Calculated properties

ordered Mg₀.₅Zn₀.₅O [R3m], -0.75% (0001) biaxial strain by PET-MAD-S 1.6 (machine-learned potential) (remark: without LO-TO splitting) => highest zone-center phonon 566 cm⁻¹
Al2 As1 In1 Sb2 [I4̄m2] by PBEsol (remark: without LO-TO splitting) => highest zone-center phonon 331 cm⁻¹
Ga2 S3 [R3̄c] by PBEsol (remark: without LO-TO splitting) => highest zone-center phonon 362 cm⁻¹; vs measured: Ga2 S3 (Cc): highest zone-centre phonon = 411 cm⁻¹ (powder, infrared spectroscopy)
rock-salt TiC, sheared by +3.38% between the [110] and [001] axes by PBEsol (remark: without LO-TO splitting) => highest zone-center phonon 557 cm⁻¹
Pb1 S2 Ta1 [P6₃/mmc] by PBE (remark: without LO-TO splitting) => highest zone-center phonon 376 cm⁻¹
c-Si by PBEsol (remark: without LO-TO splitting) => highest zone-center phonon 508 cm⁻¹; vs measured: highest zone-centre phonon = 521 cm⁻¹ (diamond, Raman scattering)
Ca1 O3 Ti1 [Pm3̄m], same cell size and shape as SrTiO₃ by PBEsol (remark: without LO-TO splitting) => highest zone-center phonon 538 cm⁻¹
vacancy-ordered double perovskite Cs₂SnBr₆ by PBEsol (remark: without LO-TO splitting) => highest zone-center phonon 206 cm⁻¹; vs measured: highest zone-centre phonon = 222 cm⁻¹ (298 K, nu3 (t1u) mode)
4H-C by PET-OMAD-S (machine-learned potential) (remark: without LO-TO splitting) => highest zone-center phonon 1296 cm⁻¹; vs measured: C (diamond, Fd-3m): highest zone-centre phonon = 1331 cm⁻¹ (Raman)
alpha-Sn, 4 GPa by PBEsol (remark: without LO-TO splitting) => highest zone-center phonon 204 cm⁻¹; vs measured: Sn (diamond cubic (alpha-Sn), Fd-3m): highest zone-centre phonon = 198 cm⁻¹ (film, 300 K, Raman spectroscopy)
hcp Ag [P63/mmc], -0.5% biaxial strain in the (0001) plane by r2SCAN (remark: without LO-TO splitting) => highest zone-center phonon 166 cm⁻¹
L12 HfAl₃ by PBEsol (remark: without LO-TO splitting) => highest zone-center phonon 320 cm⁻¹
In5P4As [I-4m2] by MACE-MPA-0+D3(BJ) (machine-learned potential) (remark: without LO-TO splitting) => highest zone-center phonon 329 cm⁻¹
FeSi-type PtAl, 7.5 GPa by PET-OMAD-S (machine-learned potential) (remark: without LO-TO splitting) => highest zone-center phonon 363 cm⁻¹
Bi1 Cl2 F2 Rb1 [P2₁/m] by r2SCAN+rVV10 (remark: without LO-TO splitting) => highest zone-center phonon 487 cm⁻¹
Ag2 Na1 Sb1 [Fm3̄m] by PBEsol (remark: without LO-TO splitting) => highest zone-center phonon 196 cm⁻¹
omeiite (OsAs2) [Pnnm] by PBEsol (remark: without LO-TO splitting) => highest zone-center phonon 324 cm⁻¹
C1 Mo1 W1 [Pmn2₁] by PBEsol (remark: without LO-TO splitting) => highest zone-center phonon 711 cm⁻¹
fluorite-type NiSi₂, sheared by +4.5% between the [001] and [110] axes by PBE (remark: without LO-TO splitting) => highest zone-center phonon 328 cm⁻¹
rock-salt PbS by LDA (remark: without LO-TO splitting) => highest zone-center phonon 80 cm⁻¹; vs measured: highest zone-centre phonon = 65 cm⁻¹ (at 300 K)
rock-salt AgCl [Fm-3m], at 2 GPa by PET-OMAD-S (machine-learned potential) (remark: without LO-TO splitting) => highest zone-center phonon 133 cm⁻¹; vs measured: AgCl (Fm-3m) at ambient pressure: highest zone-centre phonon = 105 cm⁻¹ (290 K, far-infrared reflection)
Pt2Si [I4/mmm], -3% biaxial strain in the (001) plane by PBEsol (remark: without LO-TO splitting) => highest zone-center phonon 363 cm⁻¹
Ge2 Ru1 [I4/mmm] by PBEsol (remark: without LO-TO splitting) => highest zone-center phonon 238 cm⁻¹
Hg2 Mg1 S3 [I4̄m2] by PET-OMAD-S (machine-learned potential) (remark: without LO-TO splitting) => highest zone-center phonon 344 cm⁻¹